Simulation summary

Mo1 Ni1 Ti1 W1 (space group #216) | EAM (force field) | lowest Γ-point phonon frequency excluding acoustic modes (imaginary reported as negative) 179.8 cm^-1
double perovskite Sr₂LuTaO₆ | DFT (r2SCAN) (remark: without LO-TO splitting) | maximum zone-center phonon frequency (no LO-TO splitting) 812 cm^-1
Al2 Ni1 Ru1 (space group #123) | DFT (PBEsol) | electrical resistivity at 300 K 8.9 uOhm cm
beta-cristobalite silicon dioxide (space group #122) | DFT (PBEsol) | lowest Γ-point phonon frequency excluding acoustic modes (imaginary reported as negative) 125.1 cm^-1 | lattice thermal conductivity at 300 K, averaged over x, y and z 10.44 W m⁻¹ K⁻¹ | lattice thermal conductivity κ⊥ (normal to c) at 300 K 10.83 W m⁻¹ K⁻¹ | c-axis component of the lattice thermal conductivity tensor at 300 K 9.670 W m⁻¹ K⁻¹ | directionally averaged lattice thermal conductivity at 300 K without isotope scattering 10.46 W m⁻¹ K⁻¹; vs experiment: SiO2 (P3221): thermal conductivity = 6.21 W/(m K) (in the basal plane, 300 K, TPRC recommended value from measurements); SiO2 (amorphous, fused silica (transparent)): thermal conductivity = 1.38 W/(m K); SiO2 (low quartz, P3121): thermal conductivity = 10 W/(m K) (single crystal, along c, 298 K)
Ba1 Cr1 F6 K1 (space group #186) | r2SCAN+U | mass per unit volume 4.35 g/cc
Al2 Nb1 Ti1 (space group #139) | DFT (PBE) | D(E) averaged from about 0.2 eV below to about 0.2 eV above EF 0.668 states/eV per atom | average vF 3.904 10⁵ m/s
gamma-gallium(II) selenide, 2D slab, 1 layer | DFT (LDA) | energy of cleavage 0.15 J m⁻²
ordered BiSbSe₁.₅Te₁.₅ (space group #6), 2D slab, 2 layers | PET-MAD-S 1.6+D3(BJ) (machine-learned potential) | energy of cleavage 0.33 J m⁻²
B4 C2 Mg1 N2 (space group #18) | DFT (r2SCAN) | mean atomic volume 9.7 Å³ per atom
potassium palladium(II) chloride (space group #123) | DFT (r2SCAN) | enthalpy of formation -1.61 eV atom⁻¹; vs experiment: formation enthalpy = -259 kcal/mol
O6 Ra1 Sr1 Ti2 (space group #36) | DFT (r2SCAN) | mean atomic volume 13.6 Å³ per atom
Ca2 Ga1 Sn1 (space group #38) | linear response in PBEsol | EPC constant λ 0.21
V3Mn6AlSi2 (space group Immm) | DFT (r2SCAN) | enthalpy of formation -0.36 eV atom⁻¹
Ru2CoSn (space group Fm-3m), (110) surface, 6.5 Å film | DFT (PBE) (remark: doubtful: it includes the strain energy of another functional's geometry) | surface energy σ 1.56 J m⁻²
Al1 F1 O4 W1 (space group #15) | DFT (r2SCAN) | self-trapping energy of the electron polaron 0.78 eV | electron polaron level below the CBM 1.96 eV | depth of the small electron polaron state localised on tungsten 1.96 eV
LiTaWO6 (space group R3) | DFT (r2SCAN) | max. k_t² 38.7 % | maximum longitudinal piezoelectric strain coefficient 56.1 pC/N | maximum longitudinal piezoelectric constant e33 6.51 C/m² | largest transverse piezoelectric stress coefficient e31,f of a film clamped in plane 6.40 C/m² | maximum longitudinal piezoelectric voltage coefficient 67.4 mV m/N | largest ratio of the squared effective piezoelectric coefficient e31,f to the absolute permittivity 69.6 GPa